DFT results

* Fe3GaPt4 (space group Pmmm, orthorhombic): DFT (LDA) D(E) averaged from about 0.2 eV below to about 0.2 eV above E_F 0.682 states/eV per atom, spin polarization around the Fermi energy -39.62 %, largest on-site spin moment 2.845 Bohr magnetons, MAE per atom (> 0 for easy axis) -0.563 meV per atom, MCA energy density (+ easy axis, − easy plane) -6.767 MJ/m³, orbital magnetic moment of the most magnetic element 0.066 Bohr magnetons
* CdSc2Se4 (space group P-42m, tetragonal): DFT (r2SCAN) calculated bandgap 2.16 eV
* UCdO4 (space group R-3m), +4.5% biaxial strain in the (0001) plane: r²SCAN+SOC (remark: doubtful) electron effective mass m* 5.93 m_e
* CsGeRbSSe2 (space group C2/m, monoclinic): r²SCAN+rVV10 Rb NQCC (absolute value) 9.73 MHz, highest ν_NQR(Rb) 5.03 MHz, electric field gradient V_zz at Ge -9.12 ×10²¹ V/m², (V_xx − V_yy)/V_zz at the Ge site 0.77, Ge NQCC (absolute value) 43.2 MHz, highest ν_NQR(Ge) 6.85 MHz
* ordered Hf0.75Ti0.25O2 (space group C2/m, monoclinic): DFT (PBEsol) volume per atom 11.9 A^3/atom
* L21 Fe2MnSi, +0.75% axial strain in the [001] direction: MS0 volume per atom 10.4 A^3/atom [lab value: unstrained Fe2MnSi (Fm-3m): volume 10.92 Å³/atom (diffraction)]
* InGeF7 (space group P21), at 600 K: DFT (r2SCAN) median free path of the heat carriers 3.2 nm, median v_g of heat-carrying phonons 2.6 km s⁻¹, median relaxation time of heat-carrying phonons 1.2 ps
* AlLa3O6(130) surface (space group Cmc21, orthorhombic), O-terminated, with La beneath, from the bulk band edges: DFT (r2SCAN) surface electron affinity (EA) 0.16 eV
* In0.9375Al0.0625P/In0.875Ga0.125As on InP(001): HSE06 with spin–orbit coupling conduction band discontinuity ΔE_c (positive if higher in In0.875Ga0.125As) -0.544 eV, valence band discontinuity ΔE_v (positive if higher in In0.9375Al0.0625P) -0.570 eV, calculated bandgap of In0.9375Al0.0625P 1.483 eV, calculated bandgap of In0.875Ga0.125As 0.369 eV
* Ba2Nb2O7 (space group C2/m, monoclinic), free carriers (electrons): HSE06 with spin–orbit coupling maximum S²σ/τ at room temperature 7.7 ×10¹⁰ W/(m K² s), maximum S²σ/τ at 600 K 17 ×10¹⁰ W/(m K² s), maximum S²σ/τ at 900 K 23 ×10¹⁰ W/(m K² s)
* monolayer MoSSe (Se side down) contacted by Co(10-10): r²SCAN+rVV10 work per unit area to rigidly separate the interface 1.098 J/m², interfacial spacing 2.225 Å, work function Φ of the contact 4.828 eV, change in E_vac after adding the 2D layer 0.302 eV
* O8Sr6Ti (space group Fm-3m, cubic), O interstitial: r²SCAN with HSE06 band edges (1+/0) donor level above the valence band 0.75 eV, (1+/0) donor level below the conduction band 3.99 eV, (0/1−) acceptor level above the valence band 2.55 eV, (0/1−) acceptor level below the conduction band 2.20 eV, (1−/2−) double acceptor level above the valence band 2.73 eV, (1−/2−) double acceptor level below the conduction band 2.02 eV
* Mg5NiO6 (space group C2/m, monoclinic): DFT (PBEsol) polycrystalline shear modulus in the Voigt-Reuss-Hill approximation 119.7 GPa, Hill-averaged Young's modulus 289.6 GPa, largest on-site spin moment 1.550 Bohr magnetons, isotropic Poisson ratio (VRH) 0.210, aggregate compressional wave velocity V_P 8.881 km s⁻¹, v_t (polycrystal) 5.382 km s⁻¹
* AlCu2FeO4 (space group P-3m1, trigonal), T = 600 K: r²SCAN+U lattice contribution to the thermal conductivity along a within one grain of size 100 nm 7.3 W/(m K), single-grain lattice thermal conductivity κ_l (b axis, 100 nm grain) 7.3 W/(m K), lattice thermal conductivity κ_L of an individual 100 nm crystallite along the c axis 9.5 W/(m K)
* monoclinic LaNbO4(22-1) covered by cubic Ge(111): r²SCAN+rVV10 interface separation energy 1.08 J/m², smallest cross-interface atomic separation 1.85 Å, dipole-induced potential shift at the interface 0.81 eV
* CoSi2/Si(110) interface, with Ge segregated at the interface: r²SCAN with HSE06 band edges (remark: this method failed a lab check: a barrier's change on adding atoms) Φ_Bn 0.534 eV, Φ_Bp 0.585 eV
* V4O7 (space group P-1), double counting: fixed, bands: r2scan, kelvin: 600, wavelength: 633: r²SCAN+DMFT at 600 K with no U on the anions and a fixed double counting, paramagnetic, from the conductivity under 0.5 eV (remark: as a metal, which may be false) plasma energy from the DMFT conductivity integrated up to 0.5 eV 2.43 eV
* C8H9N3O2S2 (space group P-1, triclinic): r²SCAN+rVV10 shear modulus G 6.9 GPa, Young's modulus 18.0 GPa, Poisson ratio (ν) 0.30, calculated density 1.70 g/cc, B 14.2 GPa, universal anisotropy index (5G_V/G_R + K_V/K_R − 6) 2.2
* ordered Mg0.5Zn0.5Ag (space group P4/mmm, tetragonal): DFT (PBEsol) D(E) averaged from about 0.2 eV below to about 0.2 eV above E_F 0.256 states/eV per atom, unscreened plasma energy averaged over polarisation directions 8.751 eV, ab-plane unscreened plasma frequency 8.691 eV, c-axis Drude plasma frequency 8.871 eV, orientation-averaged ρλ product 8.662 10⁻¹⁶ Ω m², in-plane ρ_0 × λ (⊥ c) 8.764 10⁻¹⁶ Ω m²
* cubic O3PbZr (space group Pm-3m, cubic), free carriers (electrons): HSE06 with spin–orbit coupling Seebeck coefficient (1e+18 cm⁻³ doping, 900 K) -592 μV K⁻¹, Seebeck coefficient (1e+19 cm⁻³ doping, 900 K) -395 μV K⁻¹, Seebeck coefficient (1e+20 cm⁻³ doping, 900 K) -207 μV K⁻¹, Seebeck coefficient (1e+21 cm⁻³ doping, 900 K) -74 μV K⁻¹
* ordered Ta0.75Nb0.25Pd2 (space group C2/m, monoclinic): revTPSS D(E) averaged from about 0.4 eV below to about 0.4 eV above E_F 0.606 states/eV per atom
* Sr4BiO(PO4)3 (space group P21/m): DFT (r2SCAN) effective mass m_n* for electrons 7° away from [10−1] 1.8 m_e, effective mass of electrons along the crystallographic b axis 2.4 m_e, effective mass m_n* for electrons 5° away from [101] 13 m_e
* Br6K2Rb3Tl (space group C2/m, monoclinic): r²SCAN+rVV10 mean Rb Bader volume 29.3 Å^3, mean K Bader volume 22.3 Å^3, mean Tl Bader volume 33.8 Å^3, mean Br Bader volume 47.0 Å^3
* monolayer GaTe contacted by Ir(111): r²SCAN+rVV10 work per unit area to rigidly separate the interface 1.17 J/m², interfacial spacing 2.50 Å, work function Φ of the contact 5.63 eV, change in E_vac after adding the 2D layer -1.30 eV